{"compound": "half-Heusler TiPtGe", "space_group": "F-43m", "system": "point defect Vac_Ge", "method": "HSE06", "(3−/4−) charge transition level above the VBM [eV]": 1.21, "(3−/4−) charge transition level below the CBM [eV]": 0.42}
{"compound": "CdZn3Se4", "space_group": "Amm2", "method": "r2SCAN+rVV10", "volume [Å3/atom]": 23.9}
{"compound": "K₂SCl₆", "space_group": "Fm-3m", "method": "PET-OMAD-S (machine-learned potential)", "volume [Å3/atom]": 24.9}
{"compound": "Rb₂PuBr₄F₂", "space_group": "P-1", "method": "r2SCAN+U", "E_above_hull [meV/atom]": 59, "crystallographic density D_x [g/cm^3]": 4.52}
{"compound": "lanthanum silver silicide LaAgSi", "space_group": "P6₃mc", "method": "r²SCAN", "bulk modulus K [GPa]": 80}
{"compound": "chalcopyrite zinc germanium diarsenide", "system": "point defect Vac_Zn", "method": "r2SCAN with HSE06 band edges", "acceptor ionization energy (0/−) [eV]": 0.01, "(0/−) charge transition level below the CBM [eV]": 1.02, "(−/2−) charge transition level above the VBM [eV]": 0.06, "(−/2−) charge transition level below the CBM [eV]": 0.98}
{"compound": "amorphous Sc0.8Mg0.2O1.4 on 4H-SiC", "method": "r2SCAN with hybrid band edges", "remark": "a learned potential made the glass; this method failed a lab check: barrier for electrons", "conduction-band offset (Sc₀.₈Mg₀.₂O₁.₄ minus 4H-SiC) [eV]": 0.642}
{"compound": "K2Ca(CO3)2", "space_group": "R-3m", "measured": "bulk modulus 46.9 GPa (single crystal, 295 K, single-crystal and powder synchrotron XRD in a diamond anvil cell)", "method": "RPBE", "bulk modulus K [GPa]": 28}